Simulation summary

Cd₃In₃Bi₃SeS₂ (space group Cm) was studied in r2SCAN+D4+SOC (remark: doubtful: it includes the strain energy of another functional's geometry), where its enthalpy of formation equals -0.35 eV per atom.
Zr₄FeRh (space group I422) was studied in r²SCAN, where its number of 4d electrons per zirconium atom in filled states equals 3.1, its mean energy of the filled zirconium 4d states measured from the Fermi level equals -1.57 eV, its number of 3d electrons per iron atom in filled states equals 6.7, its mean energy of the filled iron 3d states measured from the Fermi level equals -2.64 eV, its number of 4d electrons per rhodium atom in filled states equals 8.3 and its mean energy of the filled rhodium 4d states measured from the Fermi level equals -3.19 eV.
LaYO₃ (space group Ibca) was studied in HSE06, where its ion-clamped dielectric constant equals 3.62, its refractive index equals 1.90, its optical anisotropy Δn equals 0.009, its optical reflectivity at photon energies below Eg equals 0.097 and its electronic dipole polarizability equals 9.25 Å³ per formula unit.
Sr₃GaO (space group Pm3̄m) was studied in PBEsol, where its compression modulus equals 42 GPa.
Within r²SCAN, TaCu3 (space group P4/nmm) is found to have a mean atomic volume of 13.2 A^3/atom.
Hf₂NbCN₂ (space group I4mm) was studied in PET-OMat-S (machine-learned potential) (remark: without LO-TO splitting), where its maximum zone-center phonon frequency (no LO-TO splitting) equals 580 cm-1.
Within r²SCAN, CuGaSe₂ (space group P3m1) (at a temperature of 300 K) (remark: metallic, and in good metals electrons carry most of the heat; the lattice part leaves out scattering by electrons, so may be too high) is found to have a κL along a of 5.4 W/(m K), a κL,b of 5.4 W/(m K) and a c-axis lattice thermal conductivity of 3.8 W/(m K).
Within r²SCAN, FeBON (space group Pmc2₁) is found to have a cohesive energy of 5.76 eV per atom and a theoretical density of 4.99 g/cm³.
Within r²SCAN, TaPd₇Pt₄ (space group P1̄) is found to have a DOS at the Fermi level of 0.95 per eV per atom.
Ho₃Ga₂ (space group I4/mcm) was studied in r²SCAN, where its NN Ga–Ga separation equals 2.76 Å and its closest Ho–Ga contact distance equals 2.88 Å.
Within r²SCAN, Sc₆Ge₂AsTe₃ (space group C2/m) is found to have an interband contribution to ε2 at 0.5 eV of 0.81, an interband contribution to ε2 at 0.75 eV of 2.4, an interband contribution to ε2 at 1 eV of 6.6, an interband contribution to ε2 at 1.25 eV of 12, an interband contribution to ε2 at 1.5 eV of 15 and an interband contribution to ε2 at 2 eV of 13.
Experiment gives unstrained AuIn2 (Fm-3m) a volume of 22.91 Å³/atom (diffraction). AuIn2 (space group Fm-3m) (+0.5% biaxial strain in the (110) plane) was studied in r2SCAN-L, where its mean atomic volume equals 24.8 A^3/atom.